Zn3N2 [P63/mmc] by PBEsol+D3(BJ) → V/N 11.3 Å³ per atom
KBiF6 [P42/mcm] by DFT-r2SCAN → Pugh's ductility index (B/G) 7.76, longitudinal sound velocity 2.39 km s⁻¹, transverse sound velocity 0.79 km s⁻¹, average speed of sound 0.90 km s⁻¹, Debye characteristic temperature 103 K, amorphous limit of the lattice thermal conductivity 0.33 W/m·K
C8H8O2 [P-1] by r2SCAN+rVV10 → energy above the hull (EAH) 134 meV atom⁻¹, cohesive energy 5.07 eV atom⁻¹, crystallographic density Dx 1.42 g/cm³
Bi25GaO39 [P1], Mg on Ga's site by r2SCAN with HSE06 band edges (remark: further charges may be stable) → (+2/−1) thermodynamic transition level above the valence band edge 0.65 eV, (+2/−1) thermodynamic transition level below the conduction band edge 2.78 eV
Ti4FeZn [P4/mmm] by DFT-HSE06 → near-Fermi-level density of states (DOS, window half-width ≈ 0.2 eV) 0.468 states/eV per atom
beta-InSe [P63/mmc], scheme: MBD-FI, parts: layers by HSE06+TS → exfoliation energy from HSE06 with the Tkatchenko–Scheffler correction 17.8 meV Å⁻²
BaZnBiH [P3m1] by DFT-r2SCAN → hole effective mass (harmonic mean over directions) 0.102 m_e
tetragonal GeO2, Ge monovacancy next to a Sb-on-Ge substitution by DFT-HSE06 (remark: v_Ge(-4) may not be converged; v_Ge can rearrange into a lower defect) → association energy (positive = bound) for Fermi level at the conduction band minimum 1.85 eV
Ba3CaN2O [P4/mmm] by DFT-HSE06 → frequency of the lowest Γ-point optical mode (negative values denote imaginary frequencies) -208.6 cm-1
Rb2Mg2S3 [C2/m] by DFT-r2SCAN → r2SCAN phonon thermal conductivity in the a direction at room temperature from Boltzmann transport theory 1.42 W/m·K, κph(300 K) parallel to b from the Peierls–Boltzmann equation at the r²SCAN level 2.25 W/m·K, lattice thermal conductivity κL in the c direction at room temperature from the phonon BTE with the r2SCAN functional 0.92 W/m·K, Λ at κ_cum/κL = 0.5 (r2SCAN phonon BTE, 300 K) 4.3 nm, κL (avg., isotopically pure, 300 K, r2SCAN-BTE) 1.49 W/m·K, Γ_4ph/Γ_total of heat-carrying phonons at room temperature (r2SCAN, BTE) 21.8 %
Sc3BiTe2 [Immm] by DFT (LDA) → theoretical electronic band gap 0.00 eV
Sc5HfZr2 [Pbam] by DFT-r2SCAN → free-carrier plasma energy without interband screening 2.15 eV, minimum unscreened plasma energy over polarizations 1.93 eV, energy of the lowest plasmon mode 14.70 eV, quasi-static Q_LSPR (−ε1/ε2) at 633 nm 0.27, fraction of incident sunlight absorbed by an opaque specimen 40 %, T_vis of a 10 nm film 30 %
KBiCu2S3 [P-1] by BSE on r2SCAN → S K-edge linear dichroism 0.40 Mb, BSE core-exciton binding energy of the first S K-edge peak 0.2 eV
KNa7Ba4Mg4(PO4)8 [P1] by DFT-r2SCAN → crystallographic density Dx 3.88 g/cm³, formation energy ΔEcp relative to the most competing phases 3 meV atom⁻¹, cohesive energy 5.33 eV atom⁻¹
ScMg2Au3 [P-3m1] by DFT-r2SCAN → formation enthalpy -0.72 eV atom⁻¹
Zn2SnSe4 [I-42m], (101)-oriented surface, Se termination above Zn by r2SCAN+rVV10 → theoretical surface gap 1.43 eV
Pd5B2 [C2/c] by DFT-r2SCAN → interband part of Im ε(ω) at a photon energy of 0.5 eV 76, interband part of Im ε(ω) at a photon energy of 0.75 eV 54, interband part of Im ε(ω) at a photon energy of 1 eV 36, interband part of Im ε(ω) at a photon energy of 1.25 eV 31, interband part of Im ε(ω) at a photon energy of 1.5 eV 27, interband part of Im ε(ω) at a photon energy of 2 eV 19
Ce(SO4)(OH) [P21/c] by DFT-HSE06 → maximum absolute site-projected moment within Ce spheres 0.95 Bohr magnetons
ZnTiTeO6 [P-31c], at 300 K by DFT-r2SCAN → phonon frequency at 50% of cumulative κ_lat (grain size 100 nm) 86 cm-1, phonon frequency at 90% of cumulative κ_lat (grain size 100 nm) 337 cm-1
AlB2-type CrB2, shear strain of +1.5% between the [1-100] and [11-20] directions by DFT-HSE06 → theoretical electronic band gap 0.00 eV [observed: unstrained CrB2 (P6/mmm): band gap = 0 eV (a metal, no gap)]
Tl3TiOF5 [P1] by DFT-r2SCAN → valence-band separation Ev1 − Ev2 0.27 eV
double perovskite La2ZnPtO6 by DFT-r2SCAN → Pugh's ductility index (B/G) 3.03, longitudinal sound velocity 5.34 km s⁻¹, transverse sound velocity 2.56 km s⁻¹, average speed of sound 2.88 km s⁻¹, Debye characteristic temperature 368 K, amorphous limit of the lattice thermal conductivity 1.1 W/m·K
MgGa2Se2Te2 [C2], Li-on-Mg substitution, substituted fraction x = 1/5 by DFT-r2SCAN → a 8.242 Å, cell length b 11.32 Å, lattice constant c 5.897 Å, average nearest-neighbor distance at the 4-coordinate dopant site 2.657 Å, per-atom volume change ΔV/V0 -0.528 %
InAl2P2As [Cm] by TASK → hole effective mass (harmonic mean over directions) 0.335 m_e
La3P2 [P-3m1] by r2SCAN+rVV10 → compression modulus 45 GPa
IrNiCu2 [C2/m] by r2SCAN+rVV10 (remark: doubtful: it includes the strain energy of another functional's geometry) → formation enthalpy 0.07 eV atom⁻¹
CaTiF6 [Fm-3m] by DFT-PBEsol → formation enthalpy -3.67 eV atom⁻¹
YbMgAu [Pnma] by DFT-r2SCAN → wavelength of the reflectance dip 610 nm, reflectance at the dip 64 %
Mg4Co2In5 [P2/m] by DFT-r2SCAN → compression modulus 55 GPa
NbCoIrGa [I-4m2] by DFT-r2SCAN → formation enthalpy -0.41 eV atom⁻¹
Cs3Bi2Br9 [P-3m1] by DFT-HSE06 → theoretical electronic band gap 3.13 eV [observed: optical gap = 2.66 eV (powder, diffuse reflectance)]
Ag2HgGeS2Se2 [C2] by MACE-MPA-0 (machine-learned potential) → compression modulus 44 GPa